Computed values

Within r2SCAN meta-GGA, MnNi2 [Immm] is found to have a volume of 11.4 A^3/atom. AlSe [R3m, No. 160] was studied in PBEsol+D3(BJ), where its volume equals 23.4 A^3/atom. Within PET-OMat-S (machine-learned potential), Ga [Cmcm, No. 63] (under 3 GPa) is found to have a volume of 18.1 A^3/atom. Measurements on Ga (Cmcm) at ambient pressure find a volume of 18.68 Å³/atom (257 K, diffraction). Within r2SCAN meta-GGA, Na10O3Cl4 [I4/mmm] is found to have a volume of 18.6 A^3/atom. Within DFT-LDA, BiTaTe₄ [C2/m, No. 12] is found to have a volume of 30.1 A^3/atom. Within PET-OMAD-S+D3(BJ) (machine-learned potential), AgHf₂N₃ [P3̄m1, No. 164] is found to have a volume of 12.1 A^3/atom. Within B3LYP, Sr₂Sc₃InO₈ [Cm, No. 8] ((100) plane strained biaxially by +2.25%) is found to have a volume of 13.5 A^3/atom. Within TM, RbVCl₆ [C2/m, No. 12] is found to have a volume of 27.5 A^3/atom. Within r2SCAN meta-GGA, LiZn₂SnO₄ [I4̄2m, No. 121] is found to have a volume of 12.6 A^3/atom. Within r2SCAN meta-GGA, AgCu2F4 [C2/c] is found to have a volume of 12.5 A^3/atom. Within r2SCAN meta-GGA, Sc₂CS [P6₃/mmc, No. 194] is found to have a volume of 15.3 A^3/atom. ZrRh3 [R-3m] was studied in r2SCAN+SOC, where its volume equals 15.2 A^3/atom. Experiment gives ZrRh3 (Pm-3m) a volume of 15.14 Å³/atom (diffraction). Ca₂Ni₂Zn₃ [C2/m, No. 12] was studied in r2SCAN meta-GGA, where its volume equals 18.0 A^3/atom. Within HSE06+D3(BJ), C₃₄H₂₀F₄O₂ [P1̄, No. 2] (under 6 GPa) is found to have a volume of 7.9 A^3/atom. When C34H20F4O2 (P-1) at ambient pressure is measured, the volume is 10.09 Å³/atom (93 K, diffraction). Ta5Nb5Ru2 [P2/c] (2 + 2 superlattice) was studied in PET-OMAD-S (machine-learned potential), where its volume equals 16.8 A^3/atom. C₆H₂₁BN₃P [Cc, No. 9] was studied in r2SCAN+D3(BJ), where its volume equals 7.9 A^3/atom. As measured, C6H21BN3P (Cc) has a volume of 8.66 Å³/atom (158 K, diffraction).